Calculated properties

We ran r2SCAN on SrCaSiO4 (P2_1/m) and found that its electron mass (along b) is 0.44 m_e, its electron mass (at 8° from c) is 0.55 m_e and its electron mass (at 8° from the normal to the bc plane) is 0.60 m_e.
When YAuSe2 (P3m1) is calculated with HSE06, the calculated band gap is 1.19 eV.
We ran r2SCAN+rVV10 on W4Sb2Se11 (P1) and found that its formation energy is -0.47 eV/atom.
We ran PBEsol on kyanite (Al2SiO5) and found that its volume is 9.2 Å³/atom. As measured, it has a volume of 9.14 Å³/atom (diffraction).
We ran r2SCAN+U and HSE06 on Y2MgVO6 (P2_1/c) and found that its strongest infrared line is 341 cm-1, its strongest infrared line's intensity is 973 km/mol, its total infrared intensity is 10347 km/mol and its highest polar longitudinal frequency is 752 cm-1.
We ran r2SCAN+rVV10 on KBr7 (Cmcm) and found that its field gradient Vzz (K) is -0.28 ×10²¹ V/m², its field gradient's asymmetry (K) is 0.17, its quadrupole coupling size (K) is 0.406 MHz and its highest NQR line (K) is 0.204 MHz.
When Ti3CN2(0 0 1) surface (Immm) (top layer TiN, then TiC) is calculated with r2SCAN, the tensile surface stress averaged over directions is 1.3 N/m.
When Ti4Co7Ge(0001) surface (P-3m1) is calculated with r2SCAN, the work function is 3.98 eV.
When Na3Sr3AsSb2 (P-62m) (pressure: 6 GPa) is calculated with r2SCAN (remark: without LO-TO splitting), the highest zone-center phonon frequency is 241 cm-1.
We ran r2SCAN on Bi2SF4 (P4_2/mnm) and found that its elastic constant (C11) is 145 GPa, its elastic constant (C12) is 77.8 GPa, its elastic constant (C13) is 84.9 GPa, its elastic constant (C33) is 194 GPa, its elastic constant (C44) is 54.2 GPa and its elastic constant (C66) is 44.4 GPa.
When p-type conduction in Cd2SnO4 (Pbam) is calculated with HSE06 + SOC, the Seebeck coefficient at 300 K (doping 1e+18 per cm³) is 729 μV/K, the Seebeck coefficient at 300 K (doping 1e+19 per cm³) is 531 μV/K, the Seebeck coefficient at 300 K (doping 1e+20 per cm³) is 335 μV/K and the Seebeck coefficient at 300 K (doping 1e+21 per cm³) is 150 μV/K.
We ran r2SCAN on LaScIr2Ga2 (P-3m1) and found that its plasma frequency is 4.50 eV, its rms Fermi velocity is 4.53 ×10⁵ m/s, its resistivity times mean free path is 11.8 ×10⁻¹⁶ Ω m², its lowest plasma frequency is 3.67 eV, its highest plasma frequency is 4.86 eV and its resistivity times mean free path along best axis is 10.4 ×10⁻¹⁶ Ω m².
We ran r2SCAN with HSE06 band edges on a Lu vacancy defect (Va_Lu) in scheelite-type LuVO4 (remark: further charges may be stable) and found that its unpaired electrons (charge +2) is 1, its unpaired electrons (charge +1) is 0.00, its unpaired electrons (charge -1) is 0.00 and its unpaired electrons (charge -3) is 0.00.
When GaAl2Ge2As3 (R3m) is calculated with r2SCAN, the volume is 22.9 Å³/atom.
We ran r2SCAN+rVV10 on BaAgBSe3 (C2/m) and found that its hole mass (along b) is 0.30 m_e, its hole mass (at 5° from [101]) is 0.90 m_e and its hole mass (at 17° from [10−1]) is 4.7 m_e.
When La2Ni4Ge3P (P4mm) is calculated with r2SCAN (remark: metallic, and in good metals electrons carry most of the heat), the bulk over shear modulus is 2.05, the longitudinal sound speed is 5.00 km/s, the transverse sound speed is 2.72 km/s, the mean sound speed is 3.03 km/s, the Debye temperature is 352 K and the minimum lattice thermal conductivity is 0.88 W/(m K). In experiments on LaNi2P0.5Ge1.5 (alloy, I4/mmm), the Debye temperature is 333.9 K (calorimetric, T^3 term of heat capacity).